We ran DFT-r2SCAN on NiS (space group R3m, no. 160) and found that its volume is 15.0 Å³ per atom. As measured, NiS (R3m) has a volume of 13.96 Å³/atom (diffraction). We ran SevenNet-l3i5 (machine-learned potential) on NaInSe2 (space group R-3m, no. 166) (-1.2% equibiaxial strain in (0001)) and found that its volume is 24.4 Å³ per atom. In experiments on unstrained NaInSe2 (R-3m), the volume is 23.79 Å³/atom (diffraction). We ran PBE+D3(BJ) on cubic AlAs and found that its volume is 22.8 Å³ per atom. As measured, it has a volume of 22.67 Å³/atom (diffraction). We ran SCAN on zincblende MgSe and found that its volume is 26.0 Å³ per atom. We ran DFT-r2SCAN on Ba4GaTe5 (space group C2/m, no. 12) and found that its volume is 42.7 Å³ per atom. When LaTaTeO6 (space group P321, no. 150) is calculated with DFT-r2SCAN, the volume is 14.2 Å³ per atom. When ordered Ag2I0.5Br2Cl0.5 (space group Cm, no. 8) is calculated with DFT-r2SCAN, the volume is 26.8 Å³ per atom. We ran DFT-PBEsol on ordered Mg0.5Zn0.5O (space group P-4m2, no. 115) (-1% equibiaxial strain in (100)) and found that its volume is 11.7 Å³ per atom.